DFT results

GGA-PBEsol run on face-centered cubic Ir, at 7.5 GPa finished: calculated VBM–CBM gap = 0.00 eV [measured: Ir (fcc, Fm-3m) at ambient pressure: band gap = 0 eV (a metal, no gap)]
r²SCAN run on Bi1 N2 Th2 (I4/mmm, no. 139) finished: atomic volume = 23.4 Å³/atom [measured: volume = 22.62 Å³/atom (diffraction)]
GGA-PBEsol run on RhPtNiAl3 (P4mm) finished: DOS within ~0.2 eV of E_F = 0.362 states/eV per atom, Hill shear modulus = 65.93 GPa, Young's modulus (Voigt–Reuss–Hill average) = 177.7 GPa, c11 = 245.7 GPa, c12 = 155.7 GPa, c13 = 180.9 GPa
GW (G0W0@PBE) run on cubic antiperovskite Na3OCl, +1.5% biaxial strain in the (001) plane, other dimensions held finished: calculated E_g (direct) = 4.007 eV
r²SCAN run on Cr1 O6 Re2 (P4_2/mnm, no. 136) finished: ρ = 9.22 g/cc, energy relative to the most stable decomposition products = 40 meV per atom, cohesion energy = 5.81 eV atom⁻¹, electronic density of states at the Fermi level N(E_F) = 0.15 per eV per atom
GGA-PBEsol run on scheelite-type BaMoO4 (I4_1/a, no. 88) finished: Hill shear modulus = 25.20 GPa, Young's modulus (Voigt–Reuss–Hill average) = 66.77 GPa, c11 = 97.40 GPa, c12 = 57.61 GPa, c13 = 45.37 GPa, c33 = 84.03 GPa
GGA-PBE run on oldhamite (CaS) finished: atomic volume = 23.3 Å³/atom [measured: volume = 23.03 Å³/atom (diffraction)]
MACE-MPA-0 (machine-learned potential) run on Al1 Mo1 Ru2 (Fm-3m, no. 225) finished: atomic volume = 14.3 Å³/atom
GGA-PBEsol run on zinc-blende AlAs (F-43m) (remark: without LO-TO splitting) finished: highest-frequency Γ mode without LO–TO splitting = 354 cm^-1 [measured: highest zone-centre phonon = 363 cm⁻¹ (zinc blende, Raman)]
HSE03 run on zinc-blende BP (F-43m) finished: calculated VBM–CBM gap = 1.76 eV [measured: band gap = 2.1 eV (indirect)]
r²SCAN run on Na3 O4 P1 (Pmn2_1, no. 31) finished: hydrostatic piezoelectric strain constant = 0.4 pC/N, lowest eigenvalue of the piezoelectric strain tensor d_3jk (field along polar axis 3) = -8.0 pC/N, maximum shear piezoelectric coefficient = 18.3 pC/N, maximum thickness-shear electromechanical coupling coefficient k² = 16.7 %
GGA-PBEsol run on NbTe2, sheet finished: electron work function = 4.69 eV
r²SCAN+rVV10 run on Ca2GaSi3 (P3m1) finished: atomic volume = 20.7 Å³/atom
GGA-PBEsol run on O3 S1 Sr4 (Pm-3m, no. 221) finished: ρ = 4.505 g/cc, average nearest-neighbor distance = 2.707 angstrom, lattice parameter along the a axis = 5.414 angstrom, mean bond length at the O site for 6-fold coordination = 2.707 angstrom, mean bond length at the S site for 6-fold coordination = 2.707 angstrom
PET-MAD-S 1.6 (machine-learned potential) run on B2 N1 P1 (P-4m2, no. 115), +1.5% uniaxial strain along [001] finished: energy relative to the unstrained structure = 2.341 meV per atom, uniaxial stress (+ tensile, − compressive) = 5.943 GPa
r²SCAN run on Mg3SeO6 (R-3) finished: formation energy = -2.12 eV atom⁻¹
r²SCAN run on SrPt2Si2 (I4/mmm) finished: bandwidth of hyperbolic dispersion = 0.00 eV, chroma = 28, CIELAB lightness = 79, colour coordinate a* = -3, yellowness (b*) = 28, minimum plasma energy over polarizations = 5.10 eV
HSE run on O3 Pb1 Zr1 (Ima2, no. 46) finished: calculated VBM–CBM gap = 3.88 eV
HSE run on Ga4 Mg3 S9 (P-3m1, no. 164) finished: calculated VBM–CBM gap = 2.27 eV
PET-OMAD-S (machine-learned potential) run on Al2 As1 In1 P2 (I-4m2, no. 119) finished: Hill shear modulus = 34.41 GPa, Young's modulus (Voigt–Reuss–Hill average) = 88.96 GPa, c11 = 127.1 GPa, c12 = 32.17 GPa, c13 = 55.89 GPa, c33 = 101.2 GPa
r²SCAN run on K1 Ru1 S2 (I-42d, no. 122) finished: atomic volume = 23.9 Å³/atom
r²SCAN+rVV10 run on Be1 Os2 Ti2 (I4/mmm, no. 139) finished: atomic volume = 13.8 Å³/atom
vdW-DF-cx run on TaMoW2 (P4/mmm) finished: formation energy = -0.09 eV atom⁻¹
PBE0@PBE run on I2 Sr1 (Pnma, no. 62), (001) slab, 12.8 Å film finished: conduction band minimum below the vacuum level = 2.86 eV
LDA run on WZ InP, (10-10) slab, 14.3 Å film finished: average nearest-neighbor distance = 2.489 angstrom, slab thickness between the outermost nuclei = 12.37 angstrom, shortest interatomic contact = 2.422 angstrom
LDA run on B1 Ga1 N1 P1 (P3m1, no. 156), on the lattice of InBNP finished: calculated VBM–CBM gap = 0.00 eV
PBE+D3(BJ) run on ordered SnS0.5Se1.5 (C2/m, no. 12), sheet, 2 layers finished: energy of cleavage = 0.36 J/m^2
HSE run on Bi1 F6 Rb1 (R-3, no. 148) finished: calculated VBM–CBM gap = 5.57 eV
GGA-PBEsol run on rock-salt NaCl, -1.6% uniaxial strain along [110] (remark: without LO-TO splitting) finished: highest-frequency Γ mode without LO–TO splitting = 178 cm^-1 [measured: NaCl (Fm-3m): highest zone-centre phonon = 164 cm⁻¹ (film, far-infrared transmission)]
r²SCAN+D4 run on rock-salt AgCl (Fm-3m, no. 225) finished: low-frequency dielectric constant = 10.3 [measured: static permittivity = 12.3 (at 2 MHz)]
r²SCAN run on Eu1 Fe2 P2 (I4/mmm, no. 139) finished: calculated VBM–CBM gap = 0.00 eV [measured: band gap = 0 eV (metallic, no gap)]
GGA-PBEsol run on antifluorite Mg2Si finished: atomic volume = 21.1 Å³/atom [measured: volume = 21.22 Å³/atom (diffraction)]